CuBa2Fe2N3 (space group C2/c); PBEsol+DMFT; highest long-lived on-site d-electron moment in the paramagnetic (PM) phase: 3.183 μ_B; max. instantaneous d moment: 3.339 μ_B
MnNaCl₄ (space group C2/c, No. 15); HSE06; largest sphere-integrated Mn moment magnitude: 3.75 μ_B
AuBi₅Na₂O₁₁ (space group P4/mbm, No. 127); r2SCAN shifted to the HSE06 gap; RI (long-wavelength limit): 2.29; high-frequency relative permittivity: 5.24; index of refraction at 589 nm: 2.40; birefringence Δn at long wavelengths: 0.105; refractive-index anisotropy at 589 nm: 0.117; photon energy at which the direct absorption coefficient reaches 1 μm⁻¹: 3.24 eV
rhombohedral sulfur; vdW-DF2; unit-cell edge length a: 11.107 Å; unit-cell edge length c: 4.477 Å [experimental value: a = 10.818, c = 4.28 Å]
ordered K₁.₅Li₀.₅SeO₄ (space group P-3m1, No. 164); r2SCAN shifted to the HSE06 gap; ordinary-ray index of refraction at a wavelength of 589 nm: 1.64; refractive index nc at 589 nm: 1.66
AlZnSbTe (space group R3m, No. 160), nitrogen-for-tellurium substitution (NTe); HSE06; acceptor ionization energy (0/−1): 0.05 eV; Ec − ε(0/−1): 2.00 eV
stannite copper zinc germanium selenide, (100) plane strained biaxially by -1%; SevenNet-0+D3(BJ) (machine-learned potential); V/N: 21.5 Å³ per atom [experimental value: unstrained Cu2ZnGeSe4 (I-42m): volume = 21.73 Å³/atom (diffraction)]
Mn₄YB₄ (space group P2/c, No. 13); r²SCAN; ⟨q_Bader⟩(Y): 1.76 e; ⟨q_Bader⟩(Mn): 0.46 e; ⟨q_Bader⟩(B): -0.90 e
Nb₂Se₉ (space group P-1, No. 2), phosphorus-for-selenium substitution (PSe), most favourable growth environment for this defect, position 2i, (x, y, z) = (0.08, 0.84, 0.17); r2SCAN+rVV10 with HSE06 band edges; energy of formation for net charge +1 with the electron chemical potential at the VBM: 0.86 eV; energy of formation for net charge 0 with the electron chemical potential at the VBM: 1.01 eV; energy of formation for net charge -1 with the electron chemical potential at the VBM: 1.84 eV
ordered Zr₀.₅Ti₀.₅Te₃ (space group Pm, No. 6); r2SCAN+D3(BJ); theoretical density: 6.637 g/cm³; mean nearest-neighbour (NN) spacing: 2.850 Å; unit-cell edge length a: 5.899 Å; b-axis lattice constant: 3.837 Å; unit-cell edge length c: 10.10 Å; β (conventional cell): 97.94 °
Ir₂CaO₆ (space group Pnma, No. 62), (100) slab, terminated by 2 O, with O beneath; r²SCAN; direction-averaged surface stress (tensile positive): 0.4 N/m
ZrHfN₂O (space group I4mm, No. 107), external pressure of 3 GPa; r2SCAN0; computed direct band gap: 4.296 eV